First-principles data

Task: estimate the HSE06 + spin-orbit coupling result for Cd2Ge2AsP3 (space group C2, #5).
Answer: undoped conductivity over relaxation time (900 K) 0.00085 ×10¹⁸ per Ω m s

Q: What does r2SCAN with HSE06 band edges give for substitutional chlorine on the oxygen site in HfTi3O8 (space group P-1, #2) (Wyckoff 2i, x = 0.42, y = 0.63, z = 0.65, growth conditions giving the defect its lowest formation energy) (remark: further charges may be stable)?
A: The formation energy with Fermi level at valence band top (charge +1) is -1.08 eV and the formation energy with Fermi level at valence band top (charge 0) is 2.44 eV.

Task: estimate the DFT-PBEsol result for SrPtGa3 (space group I4mm, #107) (remark: without LO-TO splitting).
Answer: top optical phonon 205 cm-1

Task: estimate the r2SCAN+U result for FeGaRuO6 (space group P-31c).
Answer: field gradient Vzz (Fe) -0.22 ×10²¹ V/m², field gradient's asymmetry (Fe) 0.00, field gradient Vzz (Ga) 0.92 ×10²¹ V/m², field gradient's asymmetry (Ga) 0.00, quadrupole coupling size (Ga) 3.80 MHz and highest NQR line (Ga) 1.90 MHz

Q: What does r2SCAN+rVV10 give for Ca3La2UP6 (space group C2/m)?
A: The field gradient Vzz (La) is 4.85 ×10²¹ V/m², the field gradient's asymmetry (La) is 0.07, the quadrupole coupling size (La) is 24.1 MHz and the highest NQR line (La) is 5.17 MHz.

Q: What does r2SCAN+U give for CaNi2O4 (space group C2/c, #15) (remark: without LO-TO splitting)?
A: The top optical phonon is 672 cm-1.

Task: estimate the the Bethe-Salpeter equation (on r2SCAN's bands, from G0W0's gap) result for Rb3SbF6 (space group P21/c, #14) (gap: G0W0).
Answer: calculated photon energy of the first bright exciton (counted from G0W0's gap) 5.41 eV

Task: estimate the DFT-r2SCAN result for Ta2Se3 (space group P21/m) (-1.5% biaxial strain in the (001) plane).
Answer: density of states within about 0.2 eV of the Fermi level 0.394 states/eV per atom, energy relative to the unstrained cell 3.816 meV/atom and mean in-plane stress, positive in tension -2.148 GPa

Task: estimate the DFT-r2SCAN result for Ti3CuN (space group Cmcm, #63).
Answer: bulk modulus 175 GPa

Task: estimate the DFT-r2SCAN result for K4MgF6 (space group R-3c, #167).
Answer: energy above hull 27 meV/atom, cohesive energy 4.14 eV/atom and density 2.72 g/cm³

Task: estimate the r2SCAN+D3(BJ) result for C16H12O2 (space group P21).
Answer: energy of formation -0.13 eV/atom

Task: estimate the BEEF-vdW result for CaMgAu2Si (space group I-4m2, #119).
Answer: lowest optical phonon at the zone centre (negative if imaginary) 39.61 cm⁻¹

Q: What does DFT-HSE06 give for CaLa2Ni4Ga2 (001) (space group C2/m, #12) (8.0 Å thick film)?
A: The density of states within about 0.2 eV of the Fermi level is 0.494 states/eV per atom.

Task: estimate the DFT-r2SCAN result for BaAgZrF7 (space group Pnma, #62).
Answer: mean Bader basin volume (Ag) 18.5 Å³, mean Bader basin volume (Ba) 23.2 Å³, mean Bader basin volume (Zr) 9.6 Å³ and mean Bader basin volume (F) 13.6 Å³

Q: What does RPBE give for TmPO4 (space group I41/amd)?
A: The elastic constant C33 is 346 GPa, the elastic constant C44 is 70.9 GPa and the elastic constant C66 is 22.2 GPa.
Experiment gives it a C44 of 67 GPa (zircon, earlier measurement) and a C66 of 16 GPa (zircon, earlier measurement).

Q: What does DFT-r2SCAN give for SrRh4P2 (space group P42/mnm, #136)?
A: The mean Bader charge (Sr) is 1.35 e, the mean Bader charge (Rh) is -0.17 e and the mean Bader charge (P) is -0.33 e.

Q: What does DFT-r2SCAN give for La2Co3Ni (space group R-3m, #166)?
A: The shear modulus is 31.2 GPa, the Young's modulus is 83.7 GPa, the Poisson ratio is 0.34, the density is 8.45 g/cm³, the hydrostatic bulk modulus is 84.6 GPa and the universal anisotropy index is 0.53.

Task: estimate the r2SCAN+rVV10 result for CoRu2S6 (space group P63/mcm, #193).
Answer: largest atomic moment 1.97 μB, magnetisation 0.00 T and size of the spin polarisation at Fermi level 0.00 %

Q: What does Stillinger-Weber (force field) give for CdHg2Te2Se (space group Cmc21, #36)?
A: The shear modulus (Hill average) is 18.11 GPa, the Young's modulus (Hill average) is 47.97 GPa, the highest zone-centre vibration of the computed cell is 233.7 cm⁻¹, the Poisson's ratio (Hill average) is 0.325, the longitudinal speed of sound in a polycrystal is 3.068 km/s and the transverse speed of sound in a polycrystal is 1.564 km/s.

Task: estimate the r2SCAN+rVV10 result for Ta3WSeS7 (space group R3m, #160).
Answer: states at Fermi level with spin-orbit coupling 0.46 per eV per atom

Task: estimate the DFT-HSE06 result for Fe2Te4O11 (space group P21/c, #14).
Answer: calculated band gap 3.40 eV

Q: What does r2SCAN+U give for BaMn(SO4)2 (space group C2/m, #12)?
A: The mean Bader charge (Ba) is 1.73 e, the mean Bader charge (Mn) is 1.66 e, the mean Bader charge (S) is 4.09 e and the mean Bader charge (O) is -1.45 e.

Task: estimate the derived from AMSET without the carriers' screening of phonons (r2SCAN's bands fitted to HSE06's, with spin-orbit coupling), and from the phonons' Boltzmann equation (r2SCAN) result for Be2GeSiAs4 (space group I-4, #82).
Answer: peak figure of merit with holes at 600 K for the lattice scaled from 300 K 0.091

Q: What does r2SCAN with HSE06 band edges give for substitutional phosphorus on the indium site in ZnInGaO4 (indium gallium zinc oxide) (space group R3m, #160) (remark: further charges may be stable)?
A: The transition level above valence band (+2/+1) is 2.90 eV, the transition level below conduction band (+2/+1) is 0.11 eV and the transition level below conduction band (+1/0) is 0.03 eV.